| compound | symmetry | case | theory | remark | result |
|---|---|---|---|---|---|
| NdFe4B4 | P42/n | - | r²SCAN+DMFT at 600 K with a fixed double counting | 4f levels left out; 4f moments left out | magnetic-ion PDOS normalized to the total DOS at the poorer DMFT gap edge (0 when the gap is absent or determined by a wide band) 0.00 %; average long-lived magnetic moment of the Fe atoms from DMFT 0.32 μB |
| CoNaAs | P4/nmm, #129 | double counting: fixed, bands: pbesol, kelvin: 600 | PBEsol+DMFT at 600 K with a fixed double counting | - | magnetic-ion PDOS normalized to the total DOS at the poorer DMFT gap edge (0 when the gap is absent or determined by a wide band) 0.00 % |
| Mg2SnBi | P1 | - | r²SCAN+rVV10 | - | ΔEf -0.15 eV per atom |
| AlSr3HO4 | I4/mcm, #140 | - | r²SCAN+U ΔSCF, scaled to measurement | - | estimated lowest 4f→5d absorption energy of Ce³⁺ 3.23 eV |
| ThY2SrTe6 | C2/m, #12 | - | r²SCAN+rVV10 | - | ΔEf -1.63 eV per atom |
| WLu2O6 | P2/c, #13 | - | Boltzmann equation in r²SCAN | - | r2SCAN BTE coherent share of κ_lat at 300 K 10.00 %; r2SCAN Boltzmann-transport lattice thermal conductivity anisotropy (highest/lowest direction) at 300 K 1.30; lattice thermal conductivity along the least conductive direction at 300 K (r2SCAN) 4.38 W/(m·K); average frequency-normalised phonon linewidth at 300 K (Boltzmann transport, r2SCAN) 2.00 %; average lattice thermal conductivity at 300 K from the Boltzmann transport equation with r2SCAN 5.10 W/(m·K) |
| ZnSr2AsN | P21/m, #11 | - | r²SCAN | - | formation energy relative to the convex hull 0.0 meV per atom; cohesive energy of the solid 3.54 eV per atom; mass per unit volume 4.84 g cm⁻³ |
| film of Nb3Au2 on AlAs(110) | - | - | r²SCAN | - | energy per unit interface area 0.96 J m-2 |
| ZnBeS2 | I-42d | holes | HSE06 with spin–orbit coupling | - | maximum S²σ/τ at 300 K for abs(S) ≥ 100 μV/K 16 ×10¹⁰ W/(m K² s) |
| Ga2InP2As | I-4m2, #119 | external pressure of 3 GPa | r²SCAN | - | volumetric change -3.595 % |
| CdCa4Se5 | R-3m, #166 | - | r²SCAN+rVV10 | - | ab-plane hole mass 0.71 m_e; hole effective mass along [001] 0.89 m_e |
| geikielite (TiMgO3) | - | - | a hybrid's calculation of manganese's light (HSE06 ΔSCF on r²SCAN+U's structure, scaled to measurement) | - | emission energy Eem of Mn²⁺ 1.704 eV |
| LiSb4Se4S4 | F-43m, #216 | - | r²SCAN+rVV10 | - | magnetic moment 0.00 μB per atom |
| LiTlSn2Br6 | R3 | - | r²SCAN+rVV10 | - | conduction-band effective mass 0.73 m_e |
| TbErAg2Se4 | Cmm2 | F on Se's site, site 4d at 0.2 0 0.72 | r²SCAN with HSE06 band edges | further charges may be stable | emission FWHM at 300 K for hole capture in charge state -1 0.36 eV |
| SnTi2O6 | P-31m, #162 | F atom occupying an O lattice site | HSE | - | (+/0) level relative to the valence band maximum 3.47 eV; (+/0) level's depth below the conduction band minimum 0.00 eV |